| compound | symmetry | observed | functional | remark | result |
|---|---|---|---|---|---|
| Na3TiCl6 | P21/c | - | r²SCAN+U | - | S<sub>vib</sub>(50 K) 48 J/(mol K); S<sub>vib</sub>(100 K) 136 J/(mol K); S<sub>vib</sub>(200 K) 273 J/(mol K); S<sub>vib</sub>(298 K) 365 J/(mol K); S<sub>vib</sub>(600 K) 534 J/(mol K); S<sub>vib</sub>(1000 K) 660 J/(mol K) |
| Au1 Ca2 Cu3 Ge4 | P-4m2, No. 115 | - | r2SCAN | - | energy above the convex hull 59 meV per atom; atomization energy per atom 3.86 eV atom⁻¹; DOS at E<sub>F</sub> 0.35 per eV per atom; bare electronic specific heat coefficient γ 8.2 mJ/(mol K²); D<sub>calc</sub> 7.00 g/cm^3; formation energy per atom including spin-orbit coupling -0.390 eV atom⁻¹ |
| amorphous Si57B31Al12 oxynitride with 57% N | - | - | r²SCAN+rVV10 | a learned potential made the glass | vibrational entropy at 300 K 1.29 k_B per atom; zero-point energy (ZPE) 116 meV per atom |
| Ge1 Mo1 Si3 W1 | P4/mmm, No. 123 | - | PBEsol+DMFT | - | linear specific heat coefficient γ 0.984 mJ/(mol K²) |
| WC-type MoC | - | MoC (phase not stated): Sommerfeld coefficient 4.4 mJ/(mol K²) (nearly stoichiometric, composition closest to 1:1) | PBEsol+DMFT | - | linear specific heat coefficient γ 1.030 mJ/(mol K²) |
| Ir2 Rh3 W1 | Pmmn, No. 59 | - | r2SCAN | - | energy above the convex hull 48 meV per atom; atomization energy per atom 6.61 eV atom⁻¹; DOS at E<sub>F</sub> 0.94 per eV per atom; bare electronic specific heat coefficient γ 13.20 mJ/(mol K²); D<sub>calc</sub> 17.14 g/cm^3; formation energy per atom including spin-orbit coupling -0.190 eV atom⁻¹ |
| Co2 Ir1 Ni1 Ti8 | I4/mmm, No. 139 | - | PBEsol+DMFT | - | linear specific heat coefficient γ 28.90 mJ/(mol K²) |
| Ag1 La1 Sn1 | P6<sub>3</sub>mc, No. 186 | - | r2SCAN | - | energy above the convex hull 0.0 meV per atom; atomization energy per atom 4.08 eV atom⁻¹; DOS at E<sub>F</sub> 0.08 per eV per atom; bare electronic specific heat coefficient γ 0.57 mJ/(mol K²); D<sub>calc</sub> 7.55 g/cm^3; formation energy per atom including spin-orbit coupling -0.725 eV atom⁻¹ |
| Mg1 O3 Ti1 | P-1, No. 2 | Mg1 O3 Ti1 (R-3): standard entropy 74.6 J/(mol K) (298.15 K, evaluated table of thermochemical data) | r2SCAN | - | S<sub>vib</sub>(50 K) 4.0 J/(mol K); S<sub>vib</sub>(100 K) 16.5 J/(mol K); S<sub>vib</sub>(200 K) 49.5 J/(mol K); S<sub>vib</sub>(298 K) 81.0 J/(mol K); S<sub>vib</sub>(600 K) 153.0 J/(mol K); S<sub>vib</sub>(1000 K) 213.0 J/(mol K) |
| La1 Mg1 Pd1 | P-62m, No. 189 | - | r2SCAN | - | C<sub>V</sub> at 50 K 35.4 J/(mol K); C<sub>V</sub> at 100 K 56.7 J/(mol K); C<sub>V</sub> at 200 K 69.0 J/(mol K); C<sub>V</sub> at 298 K 72.0 J/(mol K); C<sub>V</sub> at 600 K 74.1 J/(mol K); C<sub>V</sub> at 1000 K 74.7 J/(mol K) |
| Cu1 S7 Si1 Sm3 | P6<sub>3</sub>, No. 173 | - | r2SCAN | - | C<sub>V</sub> at 50 K 70 J/(mol K); C<sub>V</sub> at 100 K 157 J/(mol K); C<sub>V</sub> at 200 K 239 J/(mol K); C<sub>V</sub> at 298 K 268 J/(mol K); C<sub>V</sub> at 600 K 290 J/(mol K); C<sub>V</sub> at 1000 K 296 J/(mol K) |
| O6 Sn2 Zr1 | Cmmm, No. 65 | - | r²SCAN, harmonic, at constant volume | - | lattice specific heat at 298 K in the harmonic approximation (r2SCAN) 168.3 J/(mol K) |
| melt-quenched amorphous Ge<sub>17</sub>Sb<sub>51</sub>Te<sub>6</sub>Se<sub>26</sub> | - | - | r²SCAN+rVV10 | a learned potential made the glass | vibrational entropy at 300 K 5.41 k_B per atom; zero-point energy (ZPE) 21.5 meV per atom |
| Ni2 Sc3 Y2 | C2/m, No. 12 | - | r2SCAN | - | energy above the convex hull 81 meV per atom; atomization energy per atom 4.43 eV atom⁻¹; DOS at E<sub>F</sub> 1.20 per eV per atom; bare electronic specific heat coefficient γ 19.88 mJ/(mol K²); D<sub>calc</sub> 4.64 g/cm^3 |
| Ba3 Bi4 Pd4 | Pmmm, No. 47 | - | r²SCAN+rVV10 | - | energy above the convex hull 32 meV per atom; atomization energy per atom 3.90 eV atom⁻¹; DOS at E<sub>F</sub> 0.29 per eV per atom; bare electronic specific heat coefficient γ 7.5 mJ/(mol K²); D<sub>calc</sub> 8.75 g/cm^3; formation energy per atom including spin-orbit coupling -0.728 eV atom⁻¹ |
| Ag1 Ca1 Se1 Te2 Y1 | Cmcm, No. 63 | - | r²SCAN+rVV10 | - | S<sub>vib</sub>(50 K) 41.4 J/(mol K); S<sub>vib</sub>(100 K) 109.2 J/(mol K); S<sub>vib</sub>(200 K) 200.4 J/(mol K); S<sub>vib</sub>(298 K) 258.0 J/(mol K); S<sub>vib</sub>(600 K) 361.2 J/(mol K); S<sub>vib</sub>(1000 K) 437.4 J/(mol K) |